Computed values

formula	symmetry	system	method	remark	result	experimental value
CaPdF6	R-3	-	r2SCAN meta-GGA	-	ratio of bulk modulus to shear modulus 1.35; longitudinal speed of sound 3.32 km s⁻¹; shear sound velocity 2.03 km s⁻¹; average acoustic velocity 2.24 km s⁻¹; Debye temperature θ_D 275 K; glass limit of κ_lat 0.70 W/m·K	-
La3Tl2Sn5	Cmmm	-	r2SCAN meta-GGA	-	number of electrons in occupied 5d states per La atom 2.3; occupied La 5d band centre relative to E_F -2.24 eV; number of electrons in occupied 4f states per La atom 0.2; occupied La 4f band centre relative to E_F -1.20 eV; number of electrons in occupied 6s states per Tl atom 1.5; occupied Tl 6s band centre relative to E_F -6.26 eV	-
Ruddlesden-Popper Ca3Ti2O7	-	chlorine on the oxygen site (Cl_O), 8b lattice site, (x, y, z) = (0.2, 0.19, 0.52), growth limit where this defect forms most easily	r²SCAN with HSE06 band edges	further charges may be stable	formation energy in the +1 charge state with the Fermi level at the valence band maximum -2.68 eV	-
Sb2Te5	C2/m	holes	HSE06 + SOC	-	thermopower at 900 K for a doping level of 1e+18 cm⁻³ -49 μV K⁻¹; thermopower at 900 K for a doping level of 1e+19 cm⁻³ 286 μV K⁻¹; thermopower at 900 K for a doping level of 1e+20 cm⁻³ 197 μV K⁻¹; thermopower at 900 K for a doping level of 1e+21 cm⁻³ 58 μV K⁻¹	-
In2AlF5	P4/mmm	-	r2SCAN meta-GGA	-	distance to the convex hull 92 meV atom⁻¹; E_coh 4.38 eV/atom; theoretical density 4.05 g/cc	-
Zr2Co2Pb	Cmmm	-	r2SCAN meta-GGA	-	bulk modulus K 109 GPa	-
MgTi3N	Pm-3m	-	anisotropic Eliashberg theory in r²SCAN	-	anisotropic Eliashberg T_c (r2SCAN, with any spin-orbit correction) 0.2 K	-
CuAu-ordered GaAlAs2	P-4m2	As vacancy, in the growth that favours it most	r²SCAN with HSE06 band edges	further charges may be stable	formation energy in the -3 charge state with the Fermi level at the valence band maximum 7.47 eV	-
Li4US5	I4/m	-	r²SCAN shifted to the HSE06 gap + SOC	-	long-wavelength limit of the optical refractive index n_∞ 2.66; electronic dielectric constant 7.10; refractive index n (λ = 589 nm) 2.87; optical anisotropy Δn in the long-wavelength limit 0.013; Δn at 589 nm 0.087; photon energy at which the direct absorption coefficient reaches 1 μm⁻¹ 1.87 eV	-
KNO2	Cm	-	r2SCAN meta-GGA	-	electron Fröhlich coupling constant 15.1; hole Fröhlich coupling constant 12.7; mean LO phonon frequency ω_LO 32 meV	-
Hg2AsCl2	C2/m	neutral mercury-on-chlorine antisite defect (Hg_Cl) (site 2 of 3), supercell of 40 atoms	HSE06 hybrid DFT	-	computed largest energy gap near the Fermi level 1.838 eV; computed gap between the highest occupied and lowest unoccupied levels 0.000 eV	-
VP4	C2/c	(001) surface, ending in 2 P over V	r2SCAN meta-GGA	-	sphere-integrated magnetic moment of the topmost vanadium atoms 1.54 Bohr magnetons	-
Tl2SnAs2Se6	P-3	-	r²SCAN+rVV10	-	computed electronic band gap 0.82 eV	band gap = 1.08 eV (powder, diffuse reflectance)
Y2NbRh5Ga2	P4/mbm	-	r2SCAN meta-GGA	-	average Bader volume per Y atom 14.2 Å³; average Bader volume per Nb atom 14.2 Å³; average Bader volume per Rh atom 20.3 Å³; average Bader volume per Ga atom 12.5 Å³	-
Cu2O	Pn-3m	-	r²SCAN+U+rVV10	-	computed electronic band gap 0.97 eV	band gap = 2.02 eV
Sr3ScCrO6	R-3c	-	r²SCAN+U	-	computed lowest direct bandgap 3.36 eV	-
spinel Ni3O4	-	-	r2SCAN meta-GGA	-	T_C 706 K; molecular-field ordering temperature 875 K; T_CW -821 K; bandwidth of spin-wave excitations 291 meV	-
Cs2Ag2SnS4	P42/mcm	-	r²SCAN+rVV10	-	number of electrons in occupied 5p states per Sn atom 2.1; number of electrons in occupied 3p states per S atom 4.9; occupied S 3p band center relative to the valence band maximum -2.29 eV	-
Cu3Ag	Pmma	-	r2SCAN meta-GGA	-	intraband plasma frequency Ω_p 8.7 eV; root mean square electron velocity on the Fermi surface 1.16 ×10⁶ m/s; D(E_F) including both spins 0.28 per eV per atom; electron-phonon coupling strength 0.15; transport electron-phonon coupling constant 0.15; median phonon energy weighted by α_tr²F(ω)/ω 15 meV	-
FeTi2Te4	C2/m	-	r²SCAN+rVV10	-	average volume per atom 21.9 Å³/atom	-
amorphous Si0.4Ge0.6O2/GaN insulator-semiconductor interface	-	-	r²SCAN with hybrid band edges	a learned potential made the glass	ΔE_v (hole barrier) 2.893 eV	-
TlBaO2Br	Cmcm	-	r2SCAN meta-GGA	-	electron DOS mass m_de 0.55 mₑ; CB effective density of states at 300 K 1e+19 cm^-3; E_CB2 − E_CB1 0.89 eV; effective mass of holes 2.7 mₑ; valence-band density-of-states effective mass 2.6 mₑ; effective DOS N_v (T = 300 K) 1.1e+20 cm^-3	-
YNiC	P4_2/mmc	-	r2SCAN meta-GGA	-	electrical resistivity at 300 K 8.9 μΩ cm	-
BaTm2S4	Pnma	-	r²SCAN+rVV10	-	rms atomic displacement of barium per Cartesian direction at 0 K 0.038 Å; rms atomic displacement of thulium per Cartesian direction at 0 K 0.034 Å; rms atomic displacement of sulfur per Cartesian direction at 0 K 0.051 Å	-
NiC4N2H8O4	C2/m	Cl substituting for O, 1 in 8	r2SCAN meta-GGA	doubtful: it includes the strain energy of another functional's geometry	substitutional energy 3.09 eV	-
In2Al5As4P3	R3m	-1% biaxial strain in the (0001) plane	DFT (PBEsol)	-	average volume per atom 22.8 Å³/atom	-
RbKAl2O4	Pbca	-	r2SCAN meta-GGA	-	bulk modulus K 74 GPa	-
chalcopyrite CuBSe2	I-42d	native selenium interstitial (Se_i)	r²SCAN with HSE06 band edges	-	ZPL position for hole capture by a center of charge -2 1.71 eV; Franck–Condon relaxation energy on hole trapping by the -2 charge state 0.24 eV; emission maximum assuming radiative hole capture by a center of charge -2 1.47 eV; free-to-bound emission linewidth at 300 K (hole capture in charge state -2) 0.27 eV	-
CuNi2F6	P4_2/mnm	-	r²SCAN+U	-	formation enthalpy -2.13 eV/atom	-
SrTi2Nb2O6	Cmmm	chlorine on the oxygen site (Cl_O) (3-fold site), site fraction 1/18	N12	doubtful: it includes the strain energy of another functional's geometry	substitutional energy 3.07 eV	-
NaSmMgCl6	P-31c	-	r²SCAN+rVV10 shifted to the HSE06 gap	4f levels left out	photon energy at which the direct absorption coefficient reaches 1 μm⁻¹ 6.35 eV; computed onset–gap separation (E_onset − E_gap) 0.18 eV; photon energy at which the direct absorption coefficient reaches 10 μm⁻¹ 6.55 eV; linear absorption coefficient (direct transitions, 589 nm) 0.00 per μm; ideal PCE at 0.5 μm absorber thickness (direct transitions only) 0.0 %	-
Ga7Se10	R32	electrons in the conduction band	r²SCAN + SOC	-	thermopower at 600 K for a doping level of 1e+18 cm⁻³ -683 μV K⁻¹; thermopower at 600 K for a doping level of 1e+19 cm⁻³ -486 μV K⁻¹; thermopower at 600 K for a doping level of 1e+20 cm⁻³ -292 μV K⁻¹; thermopower at 600 K for a doping level of 1e+21 cm⁻³ -107 μV K⁻¹	-